Simulation summary

LC-ωPBE predicts that 1T-ZrS2 (P-3m1) (on the r2SCAN+rVV10 structure) has a theoretical smallest direct gap of 7.17 eV. HSE06 predicts that Cu4HfTe4 (No. 215) has a theoretical smallest direct gap of 2.33 eV and a theoretical E_g (with SOC) of 2.05 eV. HSE06 gives Pb2RuCl8 (C2/m) a theoretical smallest direct gap of 1.90 eV. HSE06 predicts that C20H24Cl2N8Ru (No. 79) has a theoretical smallest direct gap of 2.82 eV and a theoretical E_g (with SOC) of 2.75 eV. HSE06 gives Cs5RbCl6 (No. 12) a theoretical smallest direct gap of 6.25 eV and a theoretical E_g (with SOC) of 6.19 eV. HSE06 predicts that Na2Al2SeS3 (No. 5) has a theoretical smallest direct gap of 4.44 eV and a theoretical E_g (with SOC) of 4.40 eV. HSE06 predicts that Cs2IrCl4F2 (C2/m) has a theoretical smallest direct gap of 1.76 eV. HSE06 gives Na2CO3·10H2O (Cc) a theoretical smallest direct gap of 6.35 eV and a theoretical E_g (with SOC) of 6.35 eV. When MgTi2O2(PO4)2 (P21/c) is measured, the band gap is 3.37 eV (powder, diffuse reflectance). HSE06 predicts that MgTi2O2(PO4)2 (P21/c) has a theoretical smallest direct gap of 5.19 eV. HSE06 predicts that NaZn2GaTe4 (No. 121) has a theoretical smallest direct gap of 1.98 eV. HSE06 predicts that InAlSeS2 (No. 169) has a theoretical smallest direct gap of 2.99 eV, a theoretical E_g (with SOC) of 2.91 eV, a volumetric mass density of 3.80 g/cc and a decomposition energy ΔE_d (compound minus competing phases) of 22 meV/atom. Experimentally, ThOSe (P4/nmm) has a band gap of 1.65 eV (single crystal, single-crystal optical absorption). revTPSS predicts that thorium oxyselenide (No. 129) has a theoretical smallest direct gap of 0.75 eV. r2SCAN+rVV10 predicts that Y2NiSnSe6 (No. 14) has a theoretical smallest direct gap of 0.38 eV. HSE06 predicts that Sm3CuSiS7 (P63) (remark: 4f levels left out) has a theoretical smallest direct gap of 2.78 eV. HSE06 predicts that BaMn(BO3)2 (No. 148) has a theoretical smallest direct gap of 3.54 eV. r2SCAN+rVV10 predicts that Cu2B2Se3S (C2) has a theoretical smallest direct gap of 1.60 eV.